Compound & Symmetry & Case & Functional & Volume [Å³/atom] & lab value \\
\hline
CsLa$_{2}$I$_{5}$ & Cmcm & - & HSE06+D3 & 40.7 & - \\
TlCdF$_{3}$ & P4mm & - & r2SCAN meta-GGA & 17.2 & - \\
CaFeSiO4 & Pnma & - & r2SCAN+U & 12.5 & - \\
SeOCl$_{2}$ & P$\bar{1}$ & - & r2SCAN+D4 & 24.9 & - \\
Ti$_{2}$Ge$_{2}$SbTe & P4/nmm & - & r2SCAN meta-GGA & 20.2 & - \\
IrCuAl & P3m1 & - & AM05 & 13.4 & - \\
B2 TaMo & - & - & DFT (PBEsol) & 16.3 & - \\
NiPS$_{3}$ & C2/m & - & r2SCAN meta-GGA & 19.5 & - \\
B$_{6}$N$_{5}$P & P$\bar{6}$2m & external pressure of 6 GPa & rev-vdW-DF2 & 8.9 & - \\
Na & Im-3m & - & DFT-LDA & 33.4 & volume 39.49 Å³/atom (293 K, diffraction) \\
white tin (Sn) & - & -1% (001) biaxial strain & GFN1-xTB (tight binding) & 21.8 & unstrained Sn (I41/amd): volume 27.05 Å³/atom (diffraction) \\
Na$_{3}$FeOCl$_{4}$ & P2$_{1}$/m & - & r2SCAN+U & 22.4 & - \\
antiperovskite Sr3PbO & Pm-3m & - & PET-OMAD-S (machine-learned potential) & 26.8 & volume 27.32 Å³/atom (diffraction) \\
alpha-Sr & - & - & DFT (PBEsol) & 51.8 & volume 56.32 Å³/atom (diffraction) \\
YScGe$_{2}$ & Amm2 & - & r2SCAN meta-GGA & 21.0 & - \\
AlN & - & external pressure of 8 GPa & DFT (PBE) & 10.2 & AlN (P63mc) at ambient pressure: volume 10.43 Å³/atom (diffraction) \\
antifluorite Mg$_{2}$Si & - & - & CHGNet 0.3.0 (machine-learned potential) & 21.5 & volume 21.22 Å³/atom (diffraction) \\
LaRu$_{2}$AsP & P4/nmm & - & r2SCAN meta-GGA & 18.4 & - \\
AlSeBr & P2$_{1}$/c & - & r2SCAN+D4 & 28.1 & - \\
Cs$_{2}$Au$_{3}$Zn$_{3}$ & P3m1 & - & r2SCAN+rVV10 & 28.5 & - \\
BaMnIrO6 & P312 & - & r2SCAN+U & 14.5 & - \\
hexagonal MoP & - & +0.8% strain applied along the [0001] axis & PET-OMAD-S (machine-learned potential) & 14.1 & unstrained MoP (P-6m2): volume 14.35 Å³/atom (diffraction) \\
SrY2TiO6 & P21 & - & r2SCAN meta-GGA & 13.0 & - \\
BaTlInGa$_{2}$ & I$\bar{4}$m2 & - & r2SCAN meta-GGA & 26.7 & - \\
CdTe & - & +2.4% strain applied along the [110] axis & PBE+D4 & 34.8 & unstrained CdTe (F-43m): volume 34.01 Å³/atom (diffraction) \\
GeO$_{2}$ & I$\bar{4}$2d & - & r2SCAN meta-GGA & 16.0 & GeO2 (P42/mnm): volume 9.21 Å³/atom (diffraction) \\
LaOCl & P4/nmm & external pressure of 1.5 GPa & PET-MAD-S 1.6 (machine-learned potential) & 19.1 & LaOCl (P4/nmm) at ambient pressure: volume 19.46 Å³/atom (diffraction) \\
Zr$_{4}$Rh$_{4}$Si$_{7}$ & I4/mmm & - & r2SCAN meta-GGA & 15.4 & - \\
AuPH2 & I-42d & - & r2SCAN+rVV10 & 19.4 & - \\
EuCuSb & P6$_{3}$/mmc & - & r2SCAN meta-GGA & 24.7 & - \\
SrPd$_{2}$Al$_{3}$ & P6/mmm & - & r2SCAN meta-GGA & 18.8 & - \\
Pb$_{2}$NbTiO$_{6}$ & P4/mmm & +3% strain applied along the [110] axis & MACE-MPA-0 (machine-learned potential) & 13.4 & - \\